Values from experiment

[lab-measured] MgSiO3 (tetragonal garnet, I41/a, Z = 32, powder X-ray diffraction): cell volume V = 1500 Å³
[lab-measured] Ce3Si8Ni2 (Cmmm, 26 atoms per cell, diffraction): cell volume V = 443.1 Å³
[lab-measured] SbPO5 (C2/c, Z = 4, diffraction): cell volume V = 345.8 Å³
[lab-measured] CO (α, P213, 8 atoms per cell, solid, below 61.5 K): cell volume V = 178.5 Å³
[lab-measured] N (hexagonal, P63/mmc, 4 atoms per cell): cell volume V = 94.28 Å³
[lab-measured] TbPdTl (Fe2P type, P-62m, 9 atoms per cell): cell volume V = 196.2 Å³
[lab-measured] LiGaSiO4 (R3, hexagonal axes, 126 atoms per cell, diffraction): cell volume V = 1466 Å³
[lab-measured] Na2UBr6 (P-3m1, 27 atoms per cell, neutron powder diffraction): cell volume V = 892.8 Å³
[lab-measured] Tb4Si3S12 (P21/c, Z = 4, diffraction): cell volume V = 1724 Å³
[lab-measured] CsCrF4 (P-62m, Z = 3, 293 K, diffraction): cell volume V = 311.1 Å³
[lab-measured] Co (fcc, Fm-3m, 4 atoms per cell, X-ray diffraction): cell volume V = 44.89 Å³
[lab-measured] Mg (hcp, P63/mmc, 2 atoms per cell): cell volume V = 46.17 Å³
[lab-measured] NbPb2Se2ClO8 (P21, Z = 2, 293 K, diffraction): cell volume V = 459.3 Å³
[lab-measured] Dy(CrGe)6 (P6/mmm, 13 atoms per cell, polycrystal, powder X-ray diffraction): cell volume V = 191.2 Å³
[lab-measured] C24H20BCs (I-42m, Z = 2, 295 K, diffraction): cell volume V = 1073 Å³
[lab-measured] Cu3B7O13I (cubic boracite, F-43c, 192 atoms per cell, X-ray diffraction): cell volume V = 1737 Å³
[lab-measured] TiCo (A2, Pm-3m, Z = 1, probably ordered as B2 type): cell volume V = 26.73 Å³
[lab-measured] Ba4Cl6O (P63mc, 22 atoms per cell, diffraction): cell volume V = 644.8 Å³
[lab-measured] Sm (9R, R-3m, 9 atoms per cell, hexagonal axes): cell volume V = 298.1 Å³
[lab-measured] LuS (Fm-3m, 8 atoms per cell, diffraction): cell volume V = 153 Å³
[lab-measured] Mn2P (Fe2P type, P-62m, 9 atoms per cell, P-rich limit): cell volume V = 109.4 Å³
[lab-measured] Br (Cmce, 8 atoms per cell, 80 K, diffraction): cell volume V = 258 Å³
[lab-measured] CdI2 (C27, P63mc, Z = 2): cell volume V = 214.3 Å³
[lab-measured] Na2WO2F4 (Pbcn, Z = 4, diffraction): cell volume V = 503.6 Å³